Compound	Space group	System	Theory	Result	measured
AgZr$_2$(PO$_4$)$_3$	#167	-	r²SCAN	shortest P–O distance 1.53 Å; shortest Zr–O distance 2.05 Å; shortest Ag–O distance 2.58 Å	-
BaZn$_2$(AsO$_4$)$_2$	#14	missing Ba atom	r2SCAN with HSE06 band edges	PL band width W(300 K) for electron capture by the -1 state 0.69 eV	-
Cs$_2$UO$_4$	#65	-	GGA-PBEsol	unit cell dimension a 9.050 Å; cell length b 11.34 Å; c 3.562 Å	-
Sc$_2$Al$_2$Ge$_2$C	#139	-	r²SCAN	shear elastic modulus 70.8 GPa; Young's modulus 174 GPa; transverse contraction ratio 0.23; ρ 4.43 g/cm3; inverse volume compressibility 108 GPa; A$_U$ 0.27	-
Ca$_2$MgPAs	#36	-	GGA-PBEsol	frequency of the lowest Γ-point optical mode (negative values denote imaginary frequencies) 95.27 cm^-1; direction-averaged optical dielectric constant 8.764; long-wavelength index of refraction (isotropic average) 2.961	-
SrIrSi2	Cmcm	(010) surface, ending in half a plane of Sr over Si	r²SCAN	electron work function 2.21 eV	-
CsCl-type VTc	-	-	r²SCAN	atomic volume 13.6 A^3/atom	volume 13.77 Å³/atom (diffraction)
CaAc$_2$RhO$_6$	#14	-	r²SCAN	Rh magnetic moment 0.55 μB	-
KYS$_2$	#166	-	r2SCAN+rVV10 shifted to the HSE06 gap	long-wavelength index of refraction 2.14; high-frequency dielectric constant ε$_∞$ 4.56; real part of the complex refractive index at 589 nm 2.23; birefringence in the long-wavelength limit 0.092; refractive-index anisotropy at 589 nm 0.114; Abbe no. 17	-
Fe$_2$CoCuN	#123	-	r²SCAN	L* value 73; a* coordinate in CIELAB color space 2; CIE b* 1; CIELAB chroma 2	-
Ca$_4$Au$_4$AsP$_3$	#44	-	GGA-PBEsol	atomic volume 20.6 A^3/atom	-
Ag3Pd5	Imm2	-	GGA-PBEsol	computed electronic band gap 0.00 eV	-